{"formula": "ordered W0.75Mo0.25", "sg": "Cm", "xc": "DFT (r2SCAN)", "energy above hull [meV/atom]": 4, "cohesive energy [eV/atom]": 7.38, "states at Fermi level [per eV per atom]": 0.39, "unenhanced Sommerfeld coefficient [mJ/(mol K²)]": 0.93, "density [g/cm³]": 16.96, "formation energy with spin-orbit coupling [eV/atom]": 0.003}
{"formula": "1T-titanium ditelluride (TiTe2)", "xc": "PBEsol+DMFT", "electronic heat capacity coefficient γ [mJ/(mol K²)]": 3.930}
{"formula": "Zr2Ga", "sg": "I4/mcm", "xc": "DFT (r2SCAN)", "isochoric heat capacity (50 K) [J/(mol K)]": 22.2, "isochoric heat capacity (100 K) [J/(mol K)]": 51.3, "isochoric heat capacity (200 K) [J/(mol K)]": 67.5, "isochoric heat capacity (298 K) [J/(mol K)]": 71.4, "isochoric heat capacity (600 K) [J/(mol K)]": 74.1, "isochoric heat capacity (1000 K) [J/(mol K)]": 74.4}
{"formula": "Sc2GaSi2", "sg": "P4/mbm", "xc": "DFT (r2SCAN)", "energy above hull [meV/atom]": 34, "cohesive energy [eV/atom]": 4.73, "states at Fermi level [per eV per atom]": 0.29, "unenhanced Sommerfeld coefficient [mJ/(mol K²)]": 3.45, "density [g/cm³]": 4.14}
{"formula": "VMoP", "sg": "Pnma", "xc": "DFT (r2SCAN)", "energy above hull [meV/atom]": 32, "cohesive energy [eV/atom]": 5.21, "states at Fermi level [per eV per atom]": 0.82, "unenhanced Sommerfeld coefficient [mJ/(mol K²)]": 5.82, "density [g/cm³]": 7.46}
{"formula": "Ag3TaS4", "sg": "Pmn21", "xc": "DFT (r2SCAN)", "isochoric heat capacity (50 K) [J/(mol K)]": 83.2, "isochoric heat capacity (100 K) [J/(mol K)]": 128.8, "isochoric heat capacity (200 K) [J/(mol K)]": 169.6, "isochoric heat capacity (298 K) [J/(mol K)]": 184.0, "isochoric heat capacity (600 K) [J/(mol K)]": 195.2, "isochoric heat capacity (1000 K) [J/(mol K)]": 198.4}
{"formula": "TiSe (titanium monoselenide)", "sg": "Pnma", "xc": "PBEsol+DMFT", "electronic heat capacity coefficient γ [mJ/(mol K²)]": 3.228}
{"formula": "Sr8P5", "sg": "C2/m", "xc": "r2SCAN+rVV10", "energy above hull [meV/atom]": 117, "cohesive energy [eV/atom]": 3.68, "states at Fermi level [per eV per atom]": 0.15, "unenhanced Sommerfeld coefficient [mJ/(mol K²)]": 4.5, "density [g/cm³]": 2.92}
{"formula": "Na2FeH4", "sg": "I4/mmm", "xc": "PBEsol+DMFT", "electronic heat capacity coefficient γ [mJ/(mol K²)]": 23.716}
{"formula": "CrMoAs4", "sg": "P-6m2", "case": "1/1 superlattice", "xc": "PBEsol+DMFT", "electronic heat capacity coefficient γ [mJ/(mol K²)]": 2.688}
{"formula": "CrPt8", "sg": "I4/mmm", "xc": "DFT (r2SCAN)", "energy above hull [meV/atom]": 0.0, "cohesive energy [eV/atom]": 5.61, "states at Fermi level [per eV per atom]": 1.48, "unenhanced Sommerfeld coefficient [mJ/(mol K²)]": 31.41, "density [g/cm³]": 19.77, "formation energy with spin-orbit coupling [eV/atom]": -0.162}
{"formula": "Rb2Si2S5", "sg": "C2/c", "xc": "r2SCAN+rVV10", "vibrational entropy (50 K) [J/(mol K)]": 46.8, "vibrational entropy (100 K) [J/(mol K)]": 113.4, "vibrational entropy (200 K) [J/(mol K)]": 214.2, "vibrational entropy (298 K) [J/(mol K)]": 287.1, "vibrational entropy (600 K) [J/(mol K)]": 431.1, "vibrational entropy (1000 K) [J/(mol K)]": 542.7}
{"formula": "ordered Nb3Te0.5Se0.5", "sg": "Pm-3", "xc": "PBEsol+DMFT", "electronic heat capacity coefficient γ [mJ/(mol K²)]": 7.132}
{"formula": "NiTeO", "sg": "P4/nmm", "xc": "PBEsol+DMFT", "electronic heat capacity coefficient γ [mJ/(mol K²)]": 45.60}
{"formula": "epsilon carbide (Fe3C)", "case": "ε_biax = -2.25% in the (0001) plane", "xc": "PBEsol+DMFT", "electronic heat capacity coefficient γ [mJ/(mol K²)]": 37.840, "measured": "unstrained Fe3C (Pnma): Sommerfeld coefficient 6.24 mJ/(mol K²)"}
{"formula": "ullmannite-type BiIrSe", "xc": "DFT (r2SCAN)", "isochoric heat capacity (50 K) [J/(mol K)]": 24.0, "isochoric heat capacity (100 K) [J/(mol K)]": 51.6, "isochoric heat capacity (200 K) [J/(mol K)]": 67.5, "isochoric heat capacity (298 K) [J/(mol K)]": 71.4, "isochoric heat capacity (600 K) [J/(mol K)]": 74.1, "isochoric heat capacity (1000 K) [J/(mol K)]": 74.4}
{"formula": "TaFeP", "sg": "Pnma", "xc": "PBEsol+DMFT", "electronic heat capacity coefficient γ [mJ/(mol K²)]": 2.097}
{"formula": "MgTiZn3", "sg": "P-1", "xc": "DFT (r2SCAN)", "energy above hull [meV/atom]": 139, "cohesive energy [eV/atom]": 2.25, "states at Fermi level [per eV per atom]": 0.44, "unenhanced Sommerfeld coefficient [mJ/(mol K²)]": 5.20, "density [g/cm³]": 5.64}
{"formula": "NbSn3S8", "sg": "P2/m", "xc": "PBEsol+DMFT", "electronic heat capacity coefficient γ [mJ/(mol K²)]": 5.42}
{"formula": "CdCl2-type nickel iodide (NiI2)", "sg": "R-3m", "xc": "r2SCAN+U+rVV10", "vibrational entropy (50 K) [J/(mol K)]": 21.6, "vibrational entropy (100 K) [J/(mol K)]": 55.8, "vibrational entropy (200 K) [J/(mol K)]": 101.7, "vibrational entropy (298 K) [J/(mol K)]": 130.5, "vibrational entropy (600 K) [J/(mol K)]": 182.1, "vibrational entropy (1000 K) [J/(mol K)]": 219.9, "measured": "standard entropy 138.7 J/(mol K) (298 K)"}
{"formula": "Ti6Ni5Ru", "sg": "C2/m", "xc": "DFT (r2SCAN)", "energy above hull [meV/atom]": 53, "cohesive energy [eV/atom]": 5.23, "states at Fermi level [per eV per atom]": 0.73, "unenhanced Sommerfeld coefficient [mJ/(mol K²)]": 20.8, "density [g/cm³]": 6.95}
{"formula": "Au5Zn8 phase", "xc": "DFT (r2SCAN)", "volume change on forming from the elements [%]": -0.955, "heat of formation [kJ/mol]": -230, "energy above competing phases [kJ/mol]": 22, "Young's modulus [GPa]": 145, "bulk modulus [GPa]": 127, "shear modulus [GPa]": 55}
{"formula": "Ca2CoGa4Ge2", "sg": "I4/mmm", "xc": "DFT (r2SCAN)", "energy above hull [meV/atom]": 36, "cohesive energy [eV/atom]": 3.56, "states at Fermi level [per eV per atom]": 0.23, "unenhanced Sommerfeld coefficient [mJ/(mol K²)]": 4.86, "density [g/cm³]": 5.49}
{"formula": "CoPt3", "sg": "I4/mmm", "xc": "PBEsol+DMFT", "electronic heat capacity coefficient γ [mJ/(mol K²)]": 72.60}
{"formula": "trigonal barium disilicide (BaSi2)", "sg": "P-3m1", "xc": "DFT (r2SCAN)", "lowest optical phonon at the zone centre (negative if imaginary) [cm⁻¹]": 138.6, "mean linear thermal expansion coefficient at 300 K [10⁻⁶/K]": 10.43, "thermal expansion coefficient across the c axis at 300 K [10⁻⁶/K]": 9.907, "thermal expansion coefficient along the c axis at 300 K [10⁻⁶/K]": 11.49, "mean Grüneisen parameter at 300 K": 1.141, "heat capacity at constant pressure at 300 K [J/(mol K)]": 69.54, "measured": "BaSi2 (Pnma): linear thermal expansion coefficient 8.4 10⁻⁶/K (300 to 1373 K), linear thermal expansion coefficient 8.2 10⁻⁶/K (293 to 923 K)"}
{"formula": "Ba2GaSnP", "sg": "P21/m", "xc": "r2SCAN+rVV10", "vibrational entropy (50 K) [J/(mol K)]": 39.0, "vibrational entropy (100 K) [J/(mol K)]": 93.5, "vibrational entropy (200 K) [J/(mol K)]": 167.5, "vibrational entropy (298 K) [J/(mol K)]": 214.5, "vibrational entropy (600 K) [J/(mol K)]": 299.5, "vibrational entropy (1000 K) [J/(mol K)]": 363.0}
{"formula": "RuIr2Co2", "case": "(0001) surface slab, around 10 Å in thickness, indices relative to the ordered structure's axes, outermost Ir exchanged for Cu", "xc": "PBEsol+DMFT", "electronic heat capacity coefficient γ [mJ/(mol K²)]": 33.165}
{"formula": "W2Cr3Ge", "sg": "R-3m", "xc": "DFT (r2SCAN)", "energy above hull [meV/atom]": 152, "cohesive energy [eV/atom]": 4.90, "states at Fermi level [per eV per atom]": 0.79, "unenhanced Sommerfeld coefficient [mJ/(mol K²)]": 11.22, "density [g/cm³]": 12.47, "formation energy with spin-orbit coupling [eV/atom]": 0.154}
{"formula": "Ba2MgRh4Sn3", "sg": "P-4m2", "xc": "DFT (r2SCAN)", "energy above hull [meV/atom]": 61, "cohesive energy [eV/atom]": 4.34, "states at Fermi level [per eV per atom]": 0.46, "unenhanced Sommerfeld coefficient [mJ/(mol K²)]": 10.8, "density [g/cm³]": 7.72, "formation energy with spin-orbit coupling [eV/atom]": -0.609}
{"formula": "Y2NiGe3", "sg": "P6/mmm", "xc": "DFT (r2SCAN)", "energy above hull [meV/atom]": 3, "cohesive energy [eV/atom]": 4.91, "states at Fermi level [per eV per atom]": 0.33, "unenhanced Sommerfeld coefficient [mJ/(mol K²)]": 4.74, "density [g/cm³]": 6.42}
{"formula": "monoclinic AlNbO4", "sg": "C2/m", "xc": "r2SCAN, quasi-harmonic to first order, at constant pressure, with the electrons' part, if any", "heat capacity at constant pressure at 300 K by r2SCAN [J/(mol K)]": 105.6, "measured": "heat capacity 98.88 J/(mol K) (polycrystal, 273 K, DSC)"}
{"formula": "NbAs", "sg": "P-6m2", "xc": "DFT (r2SCAN)", "energy above hull [meV/atom]": 6, "cohesive energy [eV/atom]": 5.44, "states at Fermi level [per eV per atom]": 0.18, "unenhanced Sommerfeld coefficient [mJ/(mol K²)]": 0.84, "density [g/cm³]": 7.92, "measured": "NbAs (I41md): Sommerfeld coefficient 0.09 mJ/(mol K²) (below 7 K, by thermal relaxation calorimetry, on three single crystals together); NbAs (tetragonal, I41md): density 7.93 g/cm³"}